First-principles data

At the DFT-r2SCAN level, BaBiF₆ (space group Cmme, No. 67) shows a density of 5.93 g/cm³, a cohesive energy of 4.17 eV/atom and a states at Fermi level of 0.304 per eV per atom. At the DFT-r2SCAN level, Mg₂Ti₄C₃O₃ (space group Pmma, No. 51) shows a computed band gap of 0.00 eV. According to DFT-r2SCAN, K₃Cu₃NiF₁₂ (space group R3̄m, No. 166) has a density of 4.03 g/cm³, a cohesive energy of 3.87 eV/atom and a states at Fermi level of 0.126 per eV per atom. At the HSE06+D3 level, BaCdSb₂ (space group Imm2, No. 44) shows a formation energy of -0.77 eV/atom. According to DFT-HSE06, RhTe₆I₃ (space group R3̄c, No. 167) has a computed band gap of 1.47 eV. According to DFT-r2SCAN, KBa₂CuO₄ (space group I4/mmm, No. 139) has a density of 5.43 g/cm³, an energy above competing phases of -27 meV/atom and a cohesive energy of 4.52 eV/atom. At the r2SCAN+U level, VO2 (space group P63/m) shows a largest atomic moment of 0.76 μB, a magnetisation of 0.19 T and a lead of parallel spins over the best other order of 13 meV per magnetic atom. At the r2SCAN+U level, PbMnSi₂O₆ (space group C2, No. 5) shows a formation energy of -2.49 eV/atom. According to DFT-PBE, antifluorite Na₂Se (under 1 GPa) has a computed smallest direct gap of 2.227 eV. According to DFT-r2SCAN, NbFeB (space group P6̄2m, No. 189) has a largest atomic moment of 1.82 μB, a magnetisation of 0.13 T, a size of the spin polarisation at Fermi level of 28 % and a lead of parallel spins over the best other order of -128 meV per magnetic atom. At the DFT-PBE level, NdAlSi (space group I4₁md, No. 109) shows a formation energy of -0.67 eV/atom. At the r2SCAN+rVV10 level, BaCN2 (space group I4/mcm) shows a computed band gap of 3.02 eV. At the DFT-r2SCAN level, LiAlTe2 (space group I-42d) shows an electronic permittivity of 5.60. According to DFT (LDA), InTe (space group P6₃/mmc, No. 194) has a volume of 33.8 Å³/atom. In experiments on InTe (Fm-3m), the volume is 29.22 Å³/atom (diffraction). According to r2SCAN+rVV10, Li₈OF₃ (space group R3̄m, No. 166) has a width of the clear window above the lowest plasmon of 17.96 eV, a width of the hyperbolic range of photon energy of 2.67 eV, a chroma C* of 1, a lightness L* of 84, a redness a* of 0.00 and a yellowness b* of 1. According to PBEsol+DMFT at 600 K, paramagnetic, perovskite CdVO₃ (double counting: following, kelvin: 600) has a paramagnet's gap by DMFT of 0.0 eV, a mass enhancement by DMFT of 2.1, an electronic heat capacity coefficient γ by DMFT, per formula unit of 15.9 mJ/(mol K²), a paramagnet's largest lasting local moment along one axis by DMFT of 0.6 μB and a largest instantaneous local moment along one axis by DMFT of 1.58 μB.